{"formula": "demicheleite-(I) (BiSI)", "sg": "Pnma", "xc": "r²SCAN with spin-orbit coupling", "VBM spin splitting (r2SCAN) [meV]": 0.000, "r2SCAN-calculated Rashba SOC parameter α of the VB edge [eV Å]": 0.00, "conduction-band-edge spin splitting calculated with r²SCAN [meV]": 0.000, "αR (CBM, r2SCAN) [eV Å]": 0.00, "ΔE_valley (VBM, r2SCAN) [meV]": 0.000}
{"formula": "cristobalite-type BPO4", "sg": "I-4", "case": "temperature: 300", "xc": "Boltzmann equation in PET-MAD (on a structure that the potential relaxed and DFT didn't)", "average phonon thermal conductivity at 300 K from Boltzmann transport with an ML potential [W/mK]": 46.30, "κph at 300 K along the most thermally conductive direction, from the BTE using a machine learning potential (MLP) [W/mK]": 48.80, "phonon thermal conductivity κph in the direction where it is lowest, from the Boltzmann equation with an ML potential at 300 K [W/mK]": 41.2, "max-to-min anisotropy ratio of the phonon thermal conductivity at 300 K from BTE calculations with a machine-learned force field": 1.18, "Tr(κL)/3 of the isotope-pure crystal at 300 K from the phonon Boltzmann equation with an ML interatomic potential [W/mK]": 46.50, "average fractional linewidth Γ/ω at T = 300 K from the phonon BTE with an ML potential [%]": 0.7}
{"formula": "Li3Fe5O12", "sg": "R3", "xc": "r²SCAN", "decomposition energy (negative if stable) [meV per atom]": 18}
{"formula": "ThIn", "sg": "I4₁/amd, tetragonal", "xc": "GGA-PBEsol", "calculated density [g cm⁻³]": 10.43, "DOS at the Fermi level [per eV per atom]": 1.20}
{"formula": "KMnCrSe₂", "sg": "I-4m2, tetragonal", "xc": "r²SCAN", "calculated minimum direct band gap [eV]": 0.57}
{"formula": "PbCl₂ (lead(II) chloride)", "sg": "Fm-3m, cubic", "xc": "rSCAN", "average volume per atom [Å3/atom]": 28, "measured": "PbCl2 (Pnma): volume = 25.91 Å³/atom (diffraction)"}
{"formula": "HgCdSe₂", "sg": "P3m1, trigonal", "xc": "r²SCAN", "G_Hill [GPa]": 13.81, "aggregate Young's modulus Y (VRH) [GPa]": 37.98, "elastic stiffness coefficient c11 [GPa]": 70.54, "elastic stiffness coefficient c12 [GPa]": 44.43, "elastic stiffness coefficient c13 [GPa]": 36.55}
{"formula": "AlVO₄ (aluminium vanadate)", "sg": "I4₁/a, tetragonal", "xc": "r²SCAN", "calculated density [g cm⁻³]": 3.30, "decomposition energy (negative if stable) [meV per atom]": 185, "cohesion energy [eV per atom]": 5.94}
{"formula": "TiP-type hafnium phosphide", "xc": "r²SCAN", "calculated density [g cm⁻³]": 9.68, "decomposition energy (negative if stable) [meV per atom]": -151, "cohesion energy [eV per atom]": 6.31, "DOS at the Fermi level [per eV per atom]": 0.27, "measured": "density = 9.78 g/cm³ (hexagonal, theoretical density)"}
{"formula": "Fe₂VSi", "sg": "Fm-3m, cubic", "xc": "r²SCAN", "maximum local magnetic moment [μ_B]": 1.45, "Js [T]": 0.00, "magnitude of the spin polarization at the Fermi level [%]": 0.0}
{"formula": "BeTe", "sg": "F-43m", "xc": "PBE0@PBE", "calculated band gap Eg [eV]": 3.2, "measured": "band gap = 2.8 eV (indirect)"}
{"formula": "InGaBP₃", "sg": "Imm2, orthorhombic", "case": "lattice parameters set to InGaBAs₃ values", "xc": "HSE", "calculated smallest direct gap [eV]": 1.174}
{"formula": "Ca3Al2Ge2", "sg": "Immm", "xc": "r²SCAN", "calculated density [g cm⁻³]": 3.05, "decomposition energy (negative if stable) [meV per atom]": -12, "cohesion energy [eV per atom]": 3.64, "DOS at the Fermi level [per eV per atom]": 0.25}
{"formula": "BaCu₂S₂", "sg": "I4/mmm, tetragonal", "case": "+1% biaxial strain parallel to (001)", "xc": "PET-OMat-S+D3(BJ) (machine-learned potential)", "orientation-averaged phonon thermal conductivity at 300 K [W/mK]": 1.726, "κL perpendicular to c at 300 K [W/mK]": 1.793, "κph ∥ c at 300 K [W/mK]": 1.593, "direction-averaged lattice contribution to the thermal conductivity at 300 K with every element isotopically pure [W/mK]": 1.731, "measured": "unstrained BaCu2S2 (I4/mmm): thermal conductivity = 0.86 W/(m K) (polycrystal, 295 K, laser flash), thermal conductivity = 0.6 W/(m K) (polycrystal, 295 K, total thermal conductivity)"}
{"formula": "TiNb2O3", "sg": "P4/mmm", "xc": "r²SCAN+U", "bulk modulus B0 [GPa]": 249}
{"formula": "LiBH4", "sg": "I-4", "xc": "HSE", "calculated band gap Eg [eV]": 7.2}
{"formula": "CsGaO₂", "sg": "I-42d, tetragonal", "case": "gap: HSE06, wavelength: 589, thickness: 500", "xc": "r²SCAN with independent particles and HSE06's gap, where absorption reaches 1 per μm", "photon energy at which the absorption coefficient reaches 1 μm⁻¹ [eV]": 5.10}
{"formula": "WAsTe", "sg": "R-3m", "xc": "r²SCAN+rVV10", "average volume per atom [Å3/atom]": 22}
{"formula": "Cs3MoO3", "sg": "R-3", "case": "compare: mixture", "xc": "LDA", "V0 (LDA) [Å3/atom]": 23.77, "E_form calculated within the LDA [eV per atom]": -1.788}
{"formula": "rock-salt calcium telluride", "sg": "Fm-3m, cubic", "xc": "vdW-DF", "average volume per atom [Å3/atom]": 34, "measured": "volume = 31.93 Å³/atom (diffraction)"}
{"formula": "NbCoB", "sg": "Pnma, orthorhombic", "xc": "r²SCAN", "calculated density [g cm⁻³]": 8.30, "decomposition energy (negative if stable) [meV per atom]": 47, "cohesion energy [eV per atom]": 6.30, "DOS at the Fermi level [per eV per atom]": 0.67}
{"formula": "Sn₂GeSSe₅", "sg": "Cm, monoclinic", "case": "freestanding sheet, 3 layers thick", "xc": "PET-OMat-S+D3(BJ) (machine-learned potential)", "cleavage energy [J/m^2]": 0.4}
{"formula": "BaPd₃Te₂", "sg": "P321, trigonal", "xc": "r²SCAN, from the optical spectrum", "intraband plasma frequency [eV]": 2.82}
{"formula": "ZrSiSe (zirconium silicon selenide)", "sg": "P4/nmm, tetragonal", "xc": "r²SCAN, from the optical spectrum", "intraband plasma frequency [eV]": 2.24}
{"formula": "Ba₂Fe₄P₃Br₃", "sg": "Amm2, orthorhombic", "xc": "PET-OMat-S (machine-learned potential)", "lowest ω_opt(Γ) (< 0 if imaginary) [1/cm]": 19.56}
{"formula": "Ba₃LuSb₂O₉", "sg": "Immm, orthorhombic", "case": "gap: G0W0, wavelength: 311, thickness: 500", "xc": "r²SCAN with independent particles and G0W0's gap", "spread of the absorption onset energy E_onset between polarisations [eV]": 0.55, "absorption coefficient at 311 nm [per μm]": 9.73, "IPA optical dielectric constant": 4.20, "Abbe number Vd": 21.1}
{"formula": "α-titanium", "case": "at 15 GPa", "xc": "MEAM (force field)", "lowest ω_opt(Γ) (< 0 if imaginary) [1/cm]": 183.9}
{"formula": "Lu(OH)3", "sg": "P63/m", "xc": "r²SCAN, harmonic", "r2SCAN frequency of the lowest optical mode at Γ (negative values denote imaginary frequencies) [1/cm]": 112, "highest optical phonon frequency at the Gamma point calculated with r2SCAN without LO/TO splitting [1/cm]": 3798, "lowest wavenumber of the cell-doubling phonons calculated with r2SCAN (negative if imaginary) [1/cm]": 48, "frequency of the leading phonon instability in r²SCAN (negative, 0 if no mode is unstable) [1/cm]": 0, "phonon cutoff frequency from r2SCAN [1/cm]": 3802, "average phonon frequency (r2SCAN) [1/cm]": 893}
{"formula": "CsYP₂O₇ (cesium yttrium pyrophosphate)", "sg": "P2₁/c, monoclinic", "xc": "HSE", "calculated band gap Eg [eV]": 6.9}
{"formula": "3R-Nb₂CS₂", "xc": "r²SCAN+D3", "calculated density [g cm⁻³]": 5.54, "DOS at the Fermi level [per eV per atom]": 0.16}
{"formula": "VGa2", "sg": "P6/mmm", "xc": "GGA-PBEsol", "average volume per atom [Å3/atom]": 14}
{"formula": "TiCu₂Al", "sg": "Fm-3m, cubic", "case": "at 8 GPa", "xc": "PET-OMAD-S (machine-learned potential)", "G_Hill [GPa]": 60.17, "aggregate Young's modulus Y (VRH) [GPa]": 161.2, "elastic stiffness coefficient c11 [GPa]": 198.2, "elastic stiffness coefficient c12 [GPa]": 152.8, "elastic stiffness coefficient c44 [GPa]": 112.8, "Poisson's ratio (Voigt–Reuss–Hill average)": 0.340}